Computed values

SCAN+rVV10 run on orthorhombic Br5CsMgRb2 [No. 71] finished: computed maximum gap around the Fermi energy = 4.308 eV, computed occupied-unoccupied gap = 4.308 eV
revPBE0 run on orthorhombic Ag3NbSe2Te2 [No. 35], cadmium-on-silver substitution (Cd_Ag) (site 2 of 2), 1 in 12 (remark: doubtful) finished: computed maximum gap around the Fermi energy = 1.044 eV
r2SCAN+D4 run on orthorhombic AgAsCs2 [No. 63] finished: computed maximum gap around the Fermi energy = 1.271 eV, computed occupied-unoccupied gap = 1.271 eV
DD-r2SCANH run on orthorhombic ordered Ga0.375Al0.625P [No. 38], neutral missing phosphorus atom (v_P) (site 6 of 6), 32-atom cell (remark: doubtful) finished: computed maximum gap around the Fermi energy = 1.111 eV, total magnetic moment per cell = 1 Bohr magnetons
RS-DDH run on orthorhombic Br4KPdRb [No. 47], sodium-on-rubidium substitution (Na_Rb), 1 in 8 finished: computed maximum gap around the Fermi energy = 4.040 eV, computed occupied-unoccupied gap = 4.040 eV
r2SCANh run on spinel nickel germanate, hydrogen-on-oxygen substitution (H_O), 1 in 16 finished: computed maximum gap around the Fermi energy = 2.075 eV, computed occupied-unoccupied gap = 2.075 eV, total magnetic moment per cell = 15 Bohr magnetons, maximum local spin moment = 1.728 Bohr magnetons
DD-RSH-CAM run on ordered Hf0.5Zr0.5O2 [No. 109], titanium-on-hafnium substitution (Ti_Hf), 1 in 4 finished: computed maximum gap around the Fermi energy = 6.722 eV, computed occupied-unoccupied gap = 6.722 eV
B3PW91 run on monoclinic HfPtSe8Zr2 [No. 10], tellurium-on-selenium substitution (Te_Se) (next to 2 Pt and 1 Zr), 1 in 16 finished: computed maximum gap around the Fermi energy = 1.469 eV, computed occupied-unoccupied gap = 1.469 eV
GGA-PBEsol run on tetragonal BGaP2 [No. 115] finished: computed maximum gap around the Fermi energy = 0.233 eV, computed occupied-unoccupied gap = 0.233 eV
EV93 run on WMoSeTe3 [Pmm2] finished: computed maximum gap around the Fermi energy = 0.796 eV, computed occupied-unoccupied gap = 0.796 eV
GGA-PBEsol run on zinc blende beryllium selenide, iodine-on-selenium substitution (I_Se), 1 in 27 finished: computed maximum gap around the Fermi energy = 2.454 eV, computed occupied-unoccupied gap = 0.000 eV; vs experiment: undoped BeSe (F-43m): band gap = 4.0 eV
HSE run on monoclinic ordered In0.75Al0.25Sb [No. 5], neutral missing aluminum atom (v_Al), 48-atom cell (remark: doubtful: the k-mesh, or the interpolation on it, may be too coarse) finished: computed maximum gap around the Fermi energy = 0.574 eV
HSE run on tetragonal Ca2MgSi2O7 (dicalcium magnesium disilicate) [No. 113], gold-on-magnesium substitution (Au_Mg), 1 in 4 finished: computed maximum gap around the Fermi energy = 3.017 eV, computed occupied-unoccupied gap = 1.950 eV, total magnetic moment per cell = 1 Bohr magnetons, maximum local spin moment = 0.411 Bohr magnetons; vs experiment: undoped Ca2MgSi2O7 (P-421m): optical gap = 7.0 eV (roughly, between 10 K and room temperature, from the excitation spectra of Eu²⁺)
LDA run on Pb7S3Se3Te [Cm] finished: computed maximum gap around the Fermi energy = 0.288 eV, computed occupied-unoccupied gap = 0.288 eV